Computed values

crystal & symmetry & case & observed & method & remark & result \\
\hline
MoSeTe & R3m, No. 160 & -1.2% (0001) biaxial strain & - & PBE+D3(BJ) & - & length of lattice vector a 3.347 angstrom; c 19.74 angstrom; ρ 7.867 g/cc; mean NN distance 2.585 angstrom; shortest Mo–neighbor distance in the first coordination shell 2.527 angstrom; maximum first-shell bond length around molybdenum 2.702 angstrom \\
K9Pb & P-3m1 & no spin & - & r²SCAN & - & ρ 1.30 g/cc; atomisation energy per atom 1.08 eV per atom; DOS at the Fermi level 0.667 per eV per atom \\
zircon-type yttrium arsenate & - & - & - & r²SCAN & - & total (electronic + ionic) dielectric constant 9.4 \\
Li2Mg5Ge2Te8 & P-3m1 & - & - & DD-r²SCANH with spin-orbit coupling & - & calculated electronic band gap 1.55 eV \\
RbAgHgO2 & C2/c & no spin & - & r²SCAN+rVV10 & - & calculated E$_g$ (direct) 2.21 eV \\
La$_2$Ga$_2$I & P6$_3$/mmc, No. 194 & - & - & GGA-PBE & - & ρ 6.33 g/cc; energy relative to competing phases -16 meV/atom; atomisation energy per atom 3.94 eV per atom; DOS at the Fermi level 0.43 per eV per atom \\
rock salt barium sulfide & Fm$\bar{3}$m, No. 225 & -0.8% (110) biaxial strain & unstrained BaS (NaCl structure, Fm-3m): smallest direct gap 3.94 eV (2 K, at X) & HSE & - & calculated lowest direct bandgap 3.220 eV \\
zinc-blende ZnSe & F-43m & +1.6% biaxial strain in the (001) plane & unstrained ZnSe (zinc blende, F-43m): highest zone-centre phonon 205 cm⁻¹ (powder, 300 K, Raman scattering) & PET-MAD-S 1.6 (machine-learned potential) & without LO-TO splitting & ω$_{max}$(Γ) 204 cm^-1 \\
hexagonal Sr2CrRuO6 & P63mc & - & - & r²SCAN & - & ρ 5.73 g/cc; energy relative to competing phases 31 meV/atom; atomisation energy per atom 5.44 eV per atom \\
antiperovskite Ce$_3$AlN & - & - & - & r²SCAN & the magnetic order is undecided & net magnetization 0.54 μB per atom \\
Na$_2$PdCl$_4$ (sodium tetrachloropalladate) & Cmmm, No. 65 & - & - & the Bethe-Salpeter equation (on r²SCAN's bands) & - & BSE binding energy of the lowest singlet exciton 1.419 eV; splitting between the lowest singlet and the lowest bright exciton 992 meV; exciton singlet–triplet splitting 551.7 meV \\
Cs$_2$InGaSe$_4$ & C2/m, No. 12 & - & - & HSE & - & calculated electronic band gap 2.04 eV \\
SnCuO$_2$ & P4mm, No. 99 & - & - & DFT-LDA & doubtful: it relaxed to a cell whose proportions differ from the given one's by over 8% & average volume per atom 13.9 A^3/atom \\
SrNaHg$_2$ & Fm$\bar{3}$m, No. 225 & - & - & r²SCAN & - & average volume per atom 28.3 A^3/atom \\
InAlO$_3$ & P6$_3$/mmc, No. 194 & - & - & derived from G₀W₀@r²SCAN & - & bandgap calculated with G0W0 4.81 eV \\
InGaN$_2$ & R$\bar{3}$m, No. 166 & +2% strain applied along the [0001] axis & - & GGA-PBEsol & - & Hill-averaged shear modulus G$_H$ 90.06 GPa; Hill-averaged Young's modulus 233.2 GPa; single-crystal elastic constant C11 327.5 GPa; single-crystal elastic constant C12 163.3 GPa; single-crystal elastic constant C13 79.63 GPa \\
KBaTaO$_4$ & I4mm, No. 107 & - & - & r²SCAN & - & net magnetization 0.00 μB per atom \\
Ru$_2$B$_3$ & P6$_3$/mmc, No. 194 & - & - & r²SCAN & - & shear modulus G 190 GPa; Young modulus 475 GPa \\
TiRuCN & P3m1, No. 156 & - & - & GGA-PBEsol & - & lowest zone-center optical phonon frequency (negative if imaginary) 53.24 cm^-1 \\
KMnP & P4/nmm, No. 129 & - & ordered moment 3.96 μB (powder, for Mn, 12 K, neutron diffraction) & GGA-PBE & - & site magnetic moment (max.) 2.85 μB; magnetisation μ$_{0M}$ 0.00 T; magnitude of the spin polarisation P at the Fermi energy 0.0 %; energy change from FM to the most stable non-FM ordering -80 meV per magnetic atom \\
Sr3La2Al2O9 & I4/mmm & - & - & r²SCAN & - & average volume per atom 13.4 A^3/atom \\
gray arsenic & - & two-dimensional structure, 4-layer & - & rev-vdW-DF2 & doubtful & energy of cleavage 0.65 J/m^2 \\
Sc$_2$SeTe$_2$ & R$\bar{3}$m, No. 166 & two-dimensional structure, number of layers: 1 & - & rev-vdW-DF2 & - & energy of cleavage 0.35 J/m^2 \\
wurtzite GeC & P63mc & at 4.5 GPa & - & GW (G₀W₀@PBEsol) & - & calculated electronic band gap 3.18 eV \\